First-principles data

We ran r2SCAN+rVV10 on C$_6$H$_6$N$_{10}$O$_{10}$ (P2$_1$/c) and found that its electron effective mass along the b axis is 2.5 mₑ.
When YSeCl (Pmmn) is calculated with an estimate of Ce³⁺'s light (PBEsol ΔSCF and a learned potential's force constants, scaled to measurement), the predicted energy of the 5d–4f luminescence of Ce³⁺ is 2.91 eV.
We ran r2SCAN+rVV10 on Ba2NiSbN (P4/mmm) and found that its unscreened intraband plasma energy is 3.91 eV, its minimum unscreened ħω_p over polarizations is 0.79 eV, its lowest plasmon frequency is 9.35 eV, its interband absorption onset energy is 0.92 eV, its solar absorptance α$_s$ (opaque) is 56 % and its visible transmittance T$_{vis}$ at a film thickness of 10 nm is 55 %.
When Hf$_6$C$_3$ON$_2$ (C2/m) is calculated with r²SCAN, the 5d-projected local density of states at the Fermi level per eV per hafnium atom is 0.34, the 2p-projected local density of states at the Fermi level per eV per carbon atom is 0.073, the 2p-projected local density of states at the Fermi level per eV per oxygen atom is 0.077 and the 2p-projected local density of states at the Fermi level per eV per nitrogen atom is 0.095.
When Rb2NaBO3 (C2) is calculated with r²SCAN, the r2SCAN band gap without spin-orbit coupling is 3.41 eV.
We ran r2SCAN+U on Fe$_5$Nb(PO$_4$)$_6$ (P1) and found that its calculated minimum direct band gap is 1.67 eV.
When PrScGe (I4/mmm) is calculated with r²SCAN, the bulk modulus B is 70 GPa.
We ran r²SCAN on the (10-2) surface of beta-CsBiS2 (P21/c) and found that its specific surface energy is 0.22 J m-2.
When HfZr$_3$Pd$_2$ (P4mm) is calculated with r2SCAN+D3(BJ)-ATM, the density of electronic states g(E) within roughly 0.2 eV on either side of the Fermi level is 0.626 states/eV per atom.
When Rb$_3$In$_2$I$_5$ (C2/m) is calculated with r2SCAN+rVV10, the avg. Bader charge (Rb) is 0.82 e, the avg. Bader charge (In) is 0.64 e and the avg. Bader charge (I) is -0.75 e.
When Zn$_2$SeS (R3m) is calculated with r²SCAN, the phonon-induced slope of E$_g$(T) at room temperature without thermal expansion is -0.42 meV/K, the electron-phonon zero-point renormalization of the band gap (fixed lattice) is -81 meV and the explicit electron-phonon contribution to the E$_g$ shift at room temperature (zero-point plus thermal) is -170 meV.
We ran r²SCAN on Cr$_2$CN (Pmm2) and found that its bulk modulus B is 334 GPa.
We ran r2SCAN with HSE06 band edges on the point defect F$_\text{O}$ in GaAlO$_3$ (Pna2$_1$) (site 4a at 0.15 0.83 0.82, in the growth that favours it most) and found that its ΔH$_f$ (E$_F$ = E$_{VBM}$ + E$_g$/2) is -0.60 eV.
We ran SOGGA on HfCo$_3$Si$_4$ (Pm) (remark: doubtful: it includes the strain energy of another functional's geometry) and found that its formation energy is -0.57 eV/atom.
We ran r²SCAN on VWNi$_2$B$_2$ (Pmn2$_1$) and found that its formation energy is -0.49 eV/atom.
We ran r2SCAN+U on Cs$_2$Ni$_2$W$_3$O$_{12}$ (C2/c) and found that its V/N is 17.8 A^3/atom.
When Lu$_3$TaO$_7$ (P$\bar{1}$) is calculated with r²SCAN, the average QTAIM atomic volume of Lu is 11.9 Å^3, the average QTAIM atomic volume of Ta is 8.9 Å^3 and the average QTAIM atomic volume of O is 13.6 Å^3.
When electrons in Mg4HgS5 (R3m) is calculated with r2SCAN + SOC, the S (300 K, doping 1e+18 cm⁻³) is -345 μV K⁻¹, the S (300 K, doping 1e+19 cm⁻³) is -164 μV K⁻¹ and the S (300 K, doping 1e+20 cm⁻³) is -41 μV K⁻¹.
We ran r2SCAN+rVV10 on Cs$_2$Rb$_2$ZnP$_2$ (R$\bar{3}$m) and found that its Cs-site V$_{zz}$ is -0.74 ×10²¹ V/m², its η of the EFG at Cs is 0.00, its Cs NQCC (absolute value) is 0.062 MHz, its highest nuclear quadrupole resonance frequency of cesium is 0.013 MHz, its Rb-site V$_{zz}$ is 7.01 ×10²¹ V/m² and its η of the EFG at Rb is 0.00.
When C$_6$H$_8$O$_5$ (P2/c) (at 1 GPa) is calculated with LDA, the calculated band gap is 2.96 eV.
When the LaFeSi$_2$ (010) surface (Cmcm) (top layer La, then Si) is calculated with r²SCAN, the electron work function is 2.44 eV.
We ran r²SCAN on Sc$_5$Sb$_3$S (P6$_3$/mcm) and found that its highest magnetic moment on any atom is 0.18 μB, its saturation magnetization is 0.00 T, its absolute value of the spin polarization at E$_F$ is 0.00 % and its E(lowest non-FM order) − E(FM) is -4 meV per magnetic atom.
We ran MS2 on hexagonal diiron phosphide and found that its elastic stiffness coefficient c$_{33}$ is 349 GPa, its elastic stiffness coefficient c$_{44}$ is 149 GPa and its elastic stiffness coefficient c$_{66}$ is 117 GPa.
When VWRhPt (Pmmm) (+3% shear strain between [100] and [001]) is calculated with PBEsol, the lowest Γ-point phonon frequency excluding acoustic modes (imaginary reported as negative) is 109.2 cm^-1.